Computed values

* Sc2RuMg2 in I4/mmm: r2SCAN+SOC cell volume per atom 20.6 Å³/atom
* Hf3Ta4TiSi4 in Amm2, -2% isotropic strain within the (001) plane: MACE-MPA-0 (machine-learned potential) cell volume per atom 16.6 Å³/atom
* NdPt2 in Fd-3m: MS-B86bl cell volume per atom 19.0 Å³/atom; vs expt.: volume 18.98 Å³/atom (diffraction)
* inverse perovskite Sr3SnO: PBEsol cell volume per atom 26.5 Å³/atom
* Rh3InSnSe2 in R-3m: r2SCAN cell volume per atom 18.8 Å³/atom
* TiRuFeGe in F-43m, +1.5% uniaxial deformation along [001]: HISS cell volume per atom 12.7 Å³/atom
* SrPdP in P-6m2: PBEsol cell volume per atom 21.4 Å³/atom
* stannic sulfide (SnS2) in R-3m: PET-MAD-S 1.6+D3(BJ) (machine-learned potential) cell volume per atom 22.9 Å³/atom
* Zn3S2Se in I-4m2, -1% isotropic strain within the (100) plane: r2SCAN cell volume per atom 20.3 Å³/atom
* Mn2RhAuSb2 in P-4m2: PBEsol cell volume per atom 19.6 Å³/atom
* Ho4BiS2 in Cmcm: r2SCAN cell volume per atom 24.5 Å³/atom
* Fe2Au in P4/nmm: r2SCAN cell volume per atom 13.9 Å³/atom
* Ba3Fe2SnO9 in P-3m1: PBEsol cell volume per atom 12.6 Å³/atom
* Rh4Sn3Pb5 in P-43m, +1.2% uniaxial deformation along [110]: AM05 cell volume per atom 22.6 Å³/atom
* AuGaTe2 in I-42d: r2SCAN+SOC cell volume per atom 30.0 Å³/atom
* δ-yttrium(II) hydride: RPBE cell volume per atom 12.0 Å³/atom; vs expt.: volume 11.71 Å³/atom (diffraction)
* Ta3ZnN in Cmcm, under an applied pressure of 4 GPa: PBEsol cell volume per atom 13.7 Å³/atom
* CaZrCu2 in P4/mmm: MS0 cell volume per atom 19.7 Å³/atom
* InScAl6N8 in P3m1: vdW-DF3-opt2 cell volume per atom 11.6 Å³/atom
* SrPdIn2Ga2 in Cmc21: r2SCAN+SOC cell volume per atom 22.4 Å³/atom
* Rb2Cu2TeS in P21/m: r2SCAN cell volume per atom 31.9 Å³/atom
* Sr2CaBiN in P4/mmm: r2SCAN+rVV10 cell volume per atom 26.5 Å³/atom
* LiYbCu2P2 in P-3m1: LDA cell volume per atom 13.8 Å³/atom
* CZSiS (Cu2ZnSiS4) in Ama2: MACE-MPA-0 (machine-learned potential) cell volume per atom 18.4 Å³/atom; vs expt.: Cu2ZnSiS4 (Pmn21): volume 18.26 Å³/atom (296 K, diffraction)